Computed values

## triclinic Sn₇InMoMg₇Sb₁₆ (P1)
r2SCAN+rVV10 results
atomic volume: 34 Å³ per atom

## orthorhombic InAu₁₄Pt (Amm2)
DFT-r2SCAN results
density of states at the Fermi level with spin-orbit coupling: 0.30 per eV per atom

## monoclinic LiLaC₂O₆ (C2/c)
DFT-r2SCAN results
principal EFG component Vzz at the Li site: -0.121 ×10²¹ V/m²
EFG asymmetry parameter η at the Li site: 0.11
Li quadrupolar coupling constant CQ (absolute value): 0.117 MHz
Li NQR frequency ν_NQR (highest line): 0.059 MHz
principal EFG component Vzz at the La site: -6.33 ×10²¹ V/m²
EFG asymmetry parameter η at the La site: 0.67

## orthorhombic TiCa₂O₄ (Pnma), samarium-for-calcium substitution, direct coordinates 0.22 0.25 0.49, Wyckoff symbol 4c
r2SCAN with HSE06 band edges results
remark: further charges may be stable
0–0 transition energy for hole capture starting from charge state 0: 4.45 eV
structural relaxation energy after a defect of charge 0 captures a hole: 1.24 eV
⟨ħω⟩ (h⁺ capture, initial q = 0): 70 meV
lower bound on the electron–phonon coupling strength (Huang–Rhys S) for hole capture at defect charge 0: 17.6
crossing-point barrier for nonradiative multiphonon hole capture by the center in charge state 0: 2.09 eV
free-to-bound emission peak (radiative hole capture, initial q = 0): 3.21 eV

## monoclinic Zn₂Au₄Ca₃ (C2/m)
DFT-r2SCAN results
free-carrier plasma energy without interband screening: 4.93 eV
minimum principal-axis bare plasma energy ħω_p,min: 3.95 eV
lowest plasmon energy ħω_pl: 10.96 eV
LSPR quality factor −ε′/ε″ (λ = 633 nm): 0.64
opaque-surface solar absorptance α_sol: 33 %
visible transmittance T_vis at a film thickness of 10 nm: 36 %

## rhombohedral TlPF₆ (R-3)
DD-r2SCANH with spin-orbit coupling results
theoretical Eg: 9.3 eV

## AgAlO2 (Pna21), Li substituting for Ag, 1 in 8
DFT-r2SCAN results
length of lattice vector a: 5.415 angstrom
cell length b: 6.923 angstrom
c-axis lattice parameter: 5.332 angstrom
avg. dopant–NN distance (4 neighbors): 2.177 angstrom
relative variation of the volume per atom: -1.889 %

## C2HAgN4O2 (P21/c)
r2SCAN+rVV10 results
E_hull: 549 meV atom⁻¹
cohesive energy Ec: 4.54 eV atom⁻¹
ρ_calc: 3.38 g/cm3

## SbB2O4F (P32)
DFT-r2SCAN results
ab-plane hole mass: 2.4 m_0
effective mass of holes in the c direction: 2.2 m_0

## a-Ge₃₃.₃₃O₆₆.₆₇, yttrium-for-germanium substitution, arithmetic mean over sites
DFT-HSE06 results
remark: this method failed its lab check; a learned potential made the glass
(-1/0) thermodynamic transition level above the valence band edge: 2.08 eV
(-1/0) thermodynamic transition level below the conduction band edge: 3.14 eV

## orthorhombic Np₂CoCaN₄ (Cmcm)
DFT-r2SCAN results
E_form: -1.2 eV atom⁻¹

## YbPdIn (P-62m)
DFT-r2SCAN results
atomic volume: 22 Å³ per atom

## wurtzite BeS
DD-RSH-CAM results
theoretical Eg: 5.2 eV
lab value: BeS (F-43m): band gap = 5.5 eV

## orthorhombic Pd₆B (Fddd)
DFT-r2SCAN results
hydrogen adsorption energy calculated with the r²SCAN functional: -0.56 eV

## SrBr2 (P-3m1)
r2SCAN+rVV10 results
shear modulus: 7 GPa
Young's modulus E: 18 GPa

## rhombohedral SmRbO₂ (R-3m), samarium self-interstitial
r2SCAN with HSE06 band edges results
remark: further charges may be stable; 4f levels left out
(+2/+3) thermodynamic transition level above the valence band edge: 3.93 eV
(+2/+3) thermodynamic transition level below the conduction band edge: 1.00 eV
(+1/+2) thermodynamic transition level above the valence band edge: 4.25 eV
(+1/+2) thermodynamic transition level below the conduction band edge: 0.68 eV

## orthorhombic In₂Cu₅Ba (Immm)
DFT-r2SCAN results
imaginary part of the interband dielectric function at 0.5 eV: 75
imaginary part of the interband dielectric function at 0.75 eV: 59
imaginary part of the interband dielectric function at 1 eV: 41
imaginary part of the interband dielectric function at 1.25 eV: 33
imaginary part of the interband dielectric function at 1.5 eV: 25
imaginary part of the interband dielectric function at 2 eV: 12

## tetragonal Al₄CuRu (P4/mmm), neutral copper vacancy defect, periodic cell with 24 atoms
optB86b-vdW results
D(E) averaged from about 0.4 eV below to about 0.4 eV above EF: 0.481 states/eV per atom

## monoclinic Fe₄Mn₉O₂₄ (Cm)
r2SCAN+U results
spontaneous magnetization: 0.48 T

## cubic AlAsO₄ (F-43m)
SCAN results
E_form: -2.2 eV atom⁻¹
lab value: AlAsO4 (P3121): formation enthalpy = -1431.1 kJ/mol (298.15 K)

## tetragonal In₂Y (I4₁/amd)
DFT-r2SCAN results
D(EF): 0.58 per eV per atom

## wurtzite BeTe, silver-for-beryllium substitution
the study of a defect (r2SCAN, against HSE06's band edges, with one trapped carrier's self-interaction removed) results
ΔEf of the defect at midgap under optimal growth conditions for its formation: -0.02 eV

## C15H13ClN4O4 (P-1)
DFT-r2SCAN results
bandgap (r2SCAN, SOC not included): 2.99 eV

## alpha-Zr₂N₂S
DFT-PBEsol results
atomic volume: 14 Å³ per atom
lab value: volume = 14.43 Å³/atom (diffraction)